Computed values

According to r2SCAN+U, Reuss's bound at 300 K, 3R-cuprous ferrite has a Reuss bound on the bulk modulus at T = 300 K calculated with r²SCAN+U of 144.4 GPa. Measurements on it find a bulk modulus of 156 GPa (3-layer polytype, powder, high-pressure XRD to 10 GPa).